First-principles data

Crystal; Space group; Theory; Result; measured
cerussite (PbCO3); Pnma; HSE06+D3; "maximum phonon frequency ω_max at Γ (HSE06, no NAC) 1551 cm⁻¹; relative contribution of the most intense peak to the total infrared intensity at the HSE06 level 38 %; integrated molar absorption coefficient of the strongest IR line at the HSE06 level 1547 km/mol per formula unit; HSE06 total integrated infrared absorption intensity per unit volume 61.19 km/mol per Å³; wavenumber of the most intense infrared band calculated with HSE06 1461 cm⁻¹"; highest zone-centre phonon 1477 cm⁻¹ (298 K, Raman spectroscopy)
cubic RhSbSe; P2_13; HSE06; "maximum phonon frequency ω_max at Γ (HSE06, no NAC) 258 cm⁻¹; HSE06 differential Raman cross section per unit volume of the most intense peak between 150 and 450 cm⁻¹ 4400.9 10⁻⁹ per cm and steradian; total Raman scattering efficiency in the 150–450 cm⁻¹ range (HSE06, LO modes excluded) 9478.4 10⁻⁹ per cm and steradian; HSE06 peak area of the strongest Raman mode in the 150–450 cm⁻¹ region, normalized to the area of the entire spectrum 36 %; dominant Raman peak position (HSE06, 150–450 cm⁻¹ window) 222 cm⁻¹"; -